Computed values

Tl2Cu(CO3)2 [P21/c] was studied in r2SCAN, where its shear modulus μ equals 15.6 GPa, its Young's modulus (Y) equals 39.2 GPa, its Poisson's coefficient ν equals 0.26, its density ρ equals 6.21 g/cm^3, its bulk modulus equals 26.6 GPa and its universal anisotropy index A^U equals 0.50. Measurements on it find a density of 6.21 g/cm³ (single crystal).
Within r2SCAN, Hf$_2$Pd$_2$Au [Cmcm, #63] is found to have a shear modulus μ of 57.2 GPa, a Young's modulus (Y) of 154 GPa, a Poisson's coefficient ν of 0.34, a density ρ of 14.2 g/cm^3, a bulk modulus of 163 GPa and a universal anisotropy index A^U of 0.37.
Within r²SCAN+U, CaFeO2 [P-421m] is found to have a shear modulus μ of 48.0 GPa, a Young's modulus (Y) of 126 GPa, a Poisson's coefficient ν of 0.31, a density ρ of 4.15 g/cm^3, a bulk modulus of 98.2 GPa and a universal anisotropy index A^U of 2.1.
Zn$_5$Al$_2$S$_8$ [I-4m2, #119] was studied in r2SCAN, where its shear modulus μ equals 34.0 GPa, its Young's modulus (Y) equals 86.9 GPa, its Poisson's coefficient ν equals 0.28, its density ρ equals 3.52 g/cm^3, its bulk modulus equals 65.6 GPa and its universal anisotropy index A^U equals 0.86.
Within r2SCAN, C15b Laves phase MgCu$_4$Sn is found to have a shear modulus μ of 64.6 GPa, a Young's modulus (Y) of 164 GPa, a Poisson's coefficient ν of 0.27, a density ρ of 7.73 g/cm^3, a bulk modulus of 116 GPa and a universal anisotropy index A^U of 0.06.
Mg$_8$Rh$_2$Ga [C2/m, #12] was studied in r2SCAN, where its shear modulus μ equals 29.7 GPa, its Young's modulus (Y) equals 76.6 GPa, its Poisson's coefficient ν equals 0.29, its density ρ equals 3.87 g/cm^3, its bulk modulus equals 60.2 GPa and its universal anisotropy index A^U equals 2.4.
Sc2HfVO6 [R3] was studied in r²SCAN+U, where its shear modulus μ equals 80.0 GPa, its Young's modulus (Y) equals 209 GPa, its Poisson's coefficient ν equals 0.31, its density ρ equals 5.86 g/cm^3, its bulk modulus equals 180 GPa and its universal anisotropy index A^U equals 0.07.
Within r2SCAN, Y$_2$Rh$_3$Si [R-3m, #166] is found to have a shear modulus μ of 58.7 GPa, a Young's modulus (Y) of 156 GPa, a Poisson's coefficient ν of 0.33, a density ρ of 8.28 g/cm^3, a bulk modulus of 153 GPa and a universal anisotropy index A^U of 1.3.
Within r2SCAN, o-Ni$_4$B$_3$ is found to have a shear modulus μ of 119 GPa and a Young's modulus (Y) of 313 GPa.
Within r2SCAN, Zn$_2$TiON$_2$ [P2$_1$, #4] is found to have a shear modulus μ of 55 GPa and a Young's modulus (Y) of 147 GPa.
Within r2SCAN, YSc$_2$MgPt$_4$ [R-3m, #166] is found to have a shear modulus μ of 34.9 GPa, a Young's modulus (Y) of 95.1 GPa, a Poisson's coefficient ν of 0.36, a density ρ of 11.2 g/cm^3, a bulk modulus of 107 GPa and a universal anisotropy index A^U of 1.3.
C$_{28}$H$_{18}$N$_6$O$_{10}$Zn$_2$ [P-1, #2] was studied in r²SCAN+rVV10, where its shear modulus μ equals 11.6 GPa, its Young's modulus (Y) equals 30.4 GPa, its Poisson's coefficient ν equals 0.31, its density ρ equals 1.93 g/cm^3, its bulk modulus equals 20.3 GPa and its universal anisotropy index A^U equals 4.2.
FeV$_2$(PO$_4$)$_3$ [P-1, #2] was studied in r²SCAN+U, where its shear modulus μ equals 51.7 GPa, its Young's modulus (Y) equals 139 GPa, its Poisson's coefficient ν equals 0.34, its density ρ equals 3.39 g/cm^3, its bulk modulus equals 144 GPa and its universal anisotropy index A^U equals 0.59.
Within r2SCAN, CdBeO$_2$ [Pna2$_1$, #33] is found to have a shear modulus μ of 62.1 GPa, a Young's modulus (Y) of 164 GPa, a Poisson's coefficient ν of 0.32, a density ρ of 6.07 g/cm^3, a bulk modulus of 153 GPa and a universal anisotropy index A^U of 0.35.
Within r²SCAN+rVV10, Pb$_2$Bi$_2$Se$_5$ [P-3m1, #164] is found to have a shear modulus μ of 23.3 GPa, a Young's modulus (Y) of 58.4 GPa, a Poisson's coefficient ν of 0.25, a density ρ of 7.82 g/cm^3, a bulk modulus of 37.9 GPa and a universal anisotropy index A^U of 1.5.
Within r2SCAN, MgInAlS$_4$ [Imma, #74] is found to have a shear modulus μ of 40.0 GPa, a Young's modulus (Y) of 103 GPa, a Poisson's coefficient ν of 0.29, a density ρ of 3.43 g/cm^3, a bulk modulus of 83.2 GPa and a universal anisotropy index A^U of 0.52.
Within r2SCAN, Sn(AsO$_4$)F [Pnma, #62] is found to have a shear modulus μ of 32.9 GPa, a Young's modulus (Y) of 82.1 GPa, a Poisson's coefficient ν of 0.25, a density ρ of 4.72 g/cm^3, a bulk modulus of 38.4 GPa and a universal anisotropy index A^U of 4.3.
Sc$_3$Se$_2$S$_2$ [C2/m, #12] was studied in r²SCAN+rVV10, where its shear modulus μ equals 46 GPa and its Young's modulus (Y) equals 112 GPa.
Within r²SCAN+rVV10, Cu1 Rb2 Ta1 Te4 [Fddd, no. 70] is found to have a shear modulus μ of 7 GPa and a Young's modulus (Y) of 18 GPa.
BaMg$_6$Zn$_6$ [Immm, #71] was studied in r2SCAN, where its shear modulus μ equals 36.9 GPa, its Young's modulus (Y) equals 88.8 GPa, its Poisson's coefficient ν equals 0.20, its density ρ equals 4.38 g/cm^3, its bulk modulus equals 50.0 GPa and its universal anisotropy index A^U equals 0.13.
Within r2SCAN, ScSi$_4$B$_{18}$C [C2/m, #12] is found to have a shear modulus μ of 154 GPa, a Young's modulus (Y) of 361 GPa, a Poisson's coefficient ν of 0.17, a density ρ of 2.63 g/cm^3, a bulk modulus of 184 GPa and a universal anisotropy index A^U of 0.21.
FePt$_6$Zn [P4/mmm, #123] was studied in r2SCAN, where its shear modulus μ equals 83 GPa and its Young's modulus (Y) equals 222 GPa.
Y$_2$PtIn [P4/mmm, #123] was studied in r2SCAN, where its shear modulus μ equals 31.2 GPa, its Young's modulus (Y) equals 82.8 GPa, its Poisson's coefficient ν equals 0.33, its density ρ equals 8.44 g/cm^3, its bulk modulus equals 79.1 GPa and its universal anisotropy index A^U equals 0.68.
Within r²SCAN+rVV10, AuInS$_2$ [Pccm, #49] is found to have a shear modulus μ of 15.9 GPa, a Young's modulus (Y) of 40.6 GPa, a Poisson's coefficient ν of 0.27, a density ρ of 6.56 g/cm^3, a bulk modulus of 24.4 GPa and a universal anisotropy index A^U of 2.6.
BaPdZn [P-6m2, #187] was studied in r2SCAN, where its shear modulus μ equals 18.8 GPa, its Young's modulus (Y) equals 49.8 GPa, its Poisson's coefficient ν equals 0.33, its density ρ equals 6.43 g/cm^3, its bulk modulus equals 46.5 GPa and its universal anisotropy index A^U equals 0.26.
KNaNb$_2$O$_6$ [R3, #146] was studied in r2SCAN, where its shear modulus μ equals 31 GPa and its Young's modulus (Y) equals 84 GPa. When K0.5Na0.5NbO3 (alloy, Amm2) is measured, the Young's modulus is 102 GPa (298 K, poled ceramic, constant field). When KNaNb2O6 (alloy, Amm2) is measured, the shear modulus is 45.47 GPa (98% dense, resonant ultrasound spectroscopy).
Hf$_2$Si [I4/mcm, #140] was studied in r2SCAN, where its shear modulus μ equals 109 GPa and its Young's modulus (Y) equals 263 GPa.
Within r²SCAN+rVV10, CsNa$_3$P$_4$O$_{12}$·4H$_2$O [Imm2, #44] is found to have a shear modulus μ of 20 GPa and a Young's modulus (Y) of 50 GPa.
ScHf5N5 [C2/m] was studied in r2SCAN, where its shear modulus μ equals 143 GPa, its Young's modulus (Y) equals 357 GPa, its Poisson's coefficient ν equals 0.25, its density ρ equals 12.1 g/cm^3, its bulk modulus equals 240 GPa and its universal anisotropy index A^U equals 0.06.
Within r²SCAN+rVV10, PbHgZn5In8Se20 [I-4] is found to have a shear modulus μ of 19 GPa and a Young's modulus (Y) of 49 GPa.
Within r2SCAN, Mn6RuRh [P4/mmm] is found to have a shear modulus μ of 73.2 GPa, a Young's modulus (Y) of 184 GPa, a Poisson's coefficient ν of 0.25, a density ρ of 7.92 g/cm^3, a bulk modulus of 124 GPa and a universal anisotropy index A^U of 2.0.
Fe3Pd13 [Amm2] was studied in r2SCAN, where its shear modulus μ equals 60.7 GPa, its Young's modulus (Y) equals 164 GPa, its Poisson's coefficient ν equals 0.35, its density ρ equals 11.1 g/cm^3, its bulk modulus equals 182 GPa and its universal anisotropy index A^U equals 1.1.